{"formula": "ScMgAuZn", "sg": "F-43m", "xc": "r²SCAN", "formation energy [eV per atom]": -0.6}
{"formula": "B2 MgAg", "sg": "Pm-3m", "xc": "r2SCAN0", "formation energy [eV per atom]": -0.2, "observed": "formation enthalpy = -36.9 kJ/mol (at 273 K, by solution calorimetry)"}
{"formula": "Mg2Al2O5", "sg": "Cmcm", "xc": "r²SCAN", "formation energy [eV per atom]": -3.2}
{"formula": "Pa2Sn4O9", "sg": "I4/m", "xc": "r²SCAN", "formation energy [eV per atom]": -2.5}
{"formula": "TiSn2S6", "sg": "P-31m", "xc": "rev-vdW-DF2", "formation energy [eV per atom]": -0.8}
{"formula": "Ba2Zn4Si3GeO14", "sg": "Pm", "xc": "r²SCAN", "formation energy [eV per atom]": -2.6}
{"formula": "CaInP", "sg": "P3m1", "xc": "PBEsol", "formation energy [eV per atom]": -0.7}
{"formula": "Hf2Sn2Te5S3", "sg": "P1", "xc": "rev-vdW-DF2", "remark": "doubtful: it includes the strain energy of another functional's geometry", "formation energy [eV per atom]": -0.7}
{"formula": "PuCu2Si2", "sg": "I4/mmm", "xc": "r²SCAN", "formation energy [eV per atom]": -0.5}
{"formula": "GdCuBr", "sg": "P-3m1", "xc": "r2SCAN+rVV10", "formation energy [eV per atom]": -1.1}
{"formula": "Ag2HgGeTeS3", "sg": "Cm", "xc": "r2SCAN+rVV10", "formation energy [eV per atom]": -0.2}
{"formula": "MoPtCo", "sg": "Cmmm", "xc": "SevenNet-l3i5 (machine-learned potential)", "formation energy [eV per atom]": -0.1}
{"formula": "Ag2RuBr6", "sg": "Fm-3m", "xc": "OFR2", "remark": "not the ground state", "formation energy [eV per atom]": -0.3}
{"formula": "KVO2(SO4)·3H2O", "sg": "P21", "xc": "r²SCAN", "formation energy [eV per atom]": -1.6}
{"formula": "Ag2Se3Mo3O16", "sg": "C2", "xc": "r²SCAN", "formation energy [eV per atom]": -1.3}
{"formula": "CaTiF6", "sg": "Fm-3m", "xc": "LDA", "remark": "doubtful: it includes the strain energy of another functional's geometry", "formation energy [eV per atom]": -3.8}